[r²SCAN+rVV10] B2Li3N2 [Immm]: calculated band gap = 0.00 eV
[r²SCAN+U] cesium cerium cobalt oxide (Cs2CeCo2O6) [R-3m]: calculated band gap = 2.03 eV
[HSE06] antiperovskite Co3InN, at the lattice parameters of Co3PdN: calculated band gap = 0.00 eV
[HSE06] potassium lithium iron chloride (KLiFeCl5) [C2/c]: calculated band gap = 2.92 eV
[HSEsol+SOC] hafnium zirconium titanium nitride (Hf2ZrTi3N6) [C2/m], 6 GPa: calculated band gap = 0.00 eV
[r2SCAN] In5BAs6 [Pm]: calculated band gap = 0.00 eV
[HSE06] RbTcO2F4 [P-421m]: calculated band gap = 4.23 eV
[r²SCAN+rVV10] La6NOSn2 [Fm-3m]: calculated band gap = 0.00 eV
[HSE06] C16H16ClNO2 [P-1]: calculated band gap = 3.63 eV
[r2SCAN] barium iridium oxide (BaIr3O6) [C2/m]: calculated band gap = 0.00 eV
[DD-RSH-CAM] barium calcium bismuth hydride (BaCaBiH) [P-6m2]: calculated band gap = 1.19 eV
[r2SCAN] rubidium nitride (RbN) [Pmmm]: calculated band gap = 0.00 eV
[r²SCAN+rVV10] C12H8F2N2 [P21/c]: calculated band gap = 2.15 eV
[HSE06] gallium aluminum nitride (Ga2AlN3) [P6_3mc]: calculated band gap = 3.85 eV; vs measured: Ga2AlN3 (alloy, P63mc): band gap = 4.09 eV (film, photoluminescence peak)
[r²SCAN-L] Pd-In compound Pd3In [Pmmn]: calculated band gap = 0.00 eV
[HISS] GeOSe2Sr [P2_12_12_1]: calculated band gap = 3.99 eV; vs measured: band gap = 3.16 eV (UV-vis diffuse reflectance)
[HSE06] CaZr2S4 [Cmcm]: calculated band gap = 0.00 eV
[evGW@r²SCAN] ZnTiO3 (zinc metatitanate) [R-3]: calculated band gap = 5.39 eV; vs measured: ZnTiO3 (cubic): optical gap = 3.36 eV (direct Tauc plot, phase assigned within multiphase powder, diffuse reflectance Tauc plot)
[LC-ωPBE] potassium copper carbide (KCuC2) [C2/m]: calculated band gap = 7.54 eV
[HSE06] ZnO (zinc monoxide) [Pbca]: calculated band gap = 2.56 eV; vs measured: ZnO (hexagonal): band gap = 3.2 eV (300 K, direct)
[DSH+SOC] PN2F5 [Immm]: calculated band gap = 14.30 eV
[HSE06] Cl4CsO2Re [P2_1/c]: calculated band gap = 2.66 eV
[HSE06] lithium plutonium palladium phosphide (Li2PuPd2P2) [R-3m]: calculated band gap = 0.00 eV
[HSE06] Y-Au-Sn compound YAu4Sn [P6/mmm]: calculated band gap = 0.00 eV